Calculated properties

Cd₂SbI in No. 166 | r2SCAN+rVV10 | volume 29.5 Å³ per atom
CaIrSn₂ in No. 63 | GGA-PBE | volumetric mass density 8.56 g/cc | decomposition energy (negative if stable) -79 meV atom⁻¹ | cohesive energy (E_coh) 4.46 eV per atom | total density of states (TDOS) at E_F 0.39 per eV per atom
TiC in No. 187 | GGA-PBE | computed band gap E_g 0.00 eV
Li₂HgSnTe₄ in No. 82, temperature: 300, carriers: electrons, doping: 19 | AMSET in r2SCAN with spin-orbit coupling | Seebeck coefficient calculated with AMSET at 300 K and an electron concentration of 10¹⁹ cm⁻³ -285 uV/K
Cu2HgS3 in Imm2 | r²SCAN | computed band gap E_g 0.00 eV
CuPt₃O₄ in No. 47 | r²SCAN | magnetic moment per atom 0.10 μB per atom
LiCrGe in No. 216 | GGA-PBE | volume 17.2 Å³ per atom
MgCd2P2 in P-3m1 | HSE06 | computed band gap E_g 0.94 eV
Mo₂As₃ in No. 12 | r²SCAN | volumetric mass density 7.93 g/cc | decomposition energy (negative if stable) -18 meV atom⁻¹ | cohesive energy (E_coh) 4.27 eV per atom | total density of states (TDOS) at E_F 0.36 per eV per atom
elpasolite Cs₂AgSbCl₆ | GGA-PBEsol | m_h* (harmonic average over directions) 0.368 m₀
CuGaSe₂ containing 10^15 Be atoms/cm³, grown at 350 °C, anion richness 1 (0 = anion-poor, 1 = anion-rich) and copper share 0.83 | HSE (33% exact exchange) | acceptor energy level 0.0408 eV
Cu₂CoO₃ in No. 59 | r2SCAN+U+rVV10 | volumetric mass density 6.51 g/cc | decomposition energy (negative if stable) 36 meV atom⁻¹
Cs₂KYF₆ in No. 225 | HSE06 | computed band gap E_g 8.91 eV
InAl2PAs2 in P3m1 | PET-OMat-S (machine-learned potential) | volume 24.4 Å³ per atom
fluorite CeO₂ | r²SCAN (remark: without LO-TO splitting) | highest optical phonon frequency at Γ 435 cm-1 [observed: highest zone-centre phonon 462 cm⁻¹ (cubic fluorite, powder, Raman spectroscopy)]
Y2BeN2S in R-3m | r²SCAN | decomposition energy (negative if stable) 54 meV atom⁻¹
Li₃PtPb in No. 174 | r²SCAN | heat of formation -0.27 eV per atom
rock-salt SrO in Fm-3m | WC | computed band gap E_g 3.20 eV [observed: band gap 5.7 eV]
SrTa₂O₆ in No. 147 | GGA-PBE | volumetric mass density 6.80 g/cc | decomposition energy (negative if stable) 13 meV atom⁻¹ | cohesive energy (E_coh) 7.08 eV per atom
Y3Pd2Si3 in Cmcm | r2SCAN+rVV10 | magnetic moment per atom 0.00 μB per atom
LiCuIn₂S₄ in No. 82 | r2SCAN, quasi-harmonic to first order | mean linear thermal expansion coefficient at 300 K from r2SCAN 9.1 10⁻⁶/K | mean linear CTE (300–1000 K, r2SCAN) 10.3 10⁻⁶/K | average Grüneisen parameter at 300 K (r2SCAN) 0.87 | axial thermal expansivity along a at T = 300 K from r²SCAN 10.3 10⁻⁶/K | linear thermal expansion coefficient along the b axis at 300 K (r2SCAN) 10.3 10⁻⁶/K | α_c (300 K, r²SCAN) 6.8 10⁻⁶/K
GaS in No. 166 | HSE06@PBE (remark: doubtful: the step to a band edge, which was taken from another method's bands, may not hold here) | computed minimum direct band gap 2.350 eV [observed: GaS (3-layer polytype, R-3m): band gap 2.55 eV (film, room-temperature photoluminescence)]
TlBF₄ in No. 141 | r2SCAN+rVV10 | heat of formation -2.84 eV per atom
Pt3P2 in Pccn | r²SCAN | heat of formation -0.47 eV per atom
SrBiO2Cl in Cmcm | HSE06 | magnetic moment per atom 0.00 μB per atom
TaW2Mo in F-43m | GGA-PBEsol | heat of formation -0.11 eV per atom
RuCd₂H₆ in No. 148 | G0W0 with the Bethe-Salpeter equation (from r2SCAN) (remark: estimated for the indirect exciton, with the direct one at 3.65 eV) | computed optical bandgap at the G0W0/BSE level 3.46 eV
BaLaCu₄O₈ in No. 65 | r²SCAN | volumetric mass density 5.45 g/cc | decomposition energy (negative if stable) 44 meV atom⁻¹ | cohesive energy (E_coh) 4.77 eV per atom | total density of states (TDOS) at E_F 0.34 per eV per atom
B₂AsSb in No. 115 | PBE+D4 | computed minimum direct band gap 0.874 eV
KNaNi₂O₄ in No. 12, double counting: following, kelvin: 600 | PBEsol+DMFT at 600 K, paramagnetic | paramagnetic bandgap E_g calculated with DMFT 0.0 eV | maximum persistent local moment μ_loc (one Cartesian component, paramagnetic DMFT) 1.0 Bohr magnetons | max. local √⟨m_z²⟩ (DMFT) 1.36 Bohr magnetons
ErTa₂B₆ in No. 191 | GGA-PBE | incompressibility 252 GPa
rock-salt InN in No. 225 | PET-OMat-S (machine-learned potential) | longitudinal wave speed c_L in a polycrystal 5.758 km s⁻¹ | S-wave velocity of the polycrystalline material 3.327 km s⁻¹ | Debye temperature derived from elastic moduli 466.5 K [observed: InN (P63mc): Debye temperature 660 K (298 K)]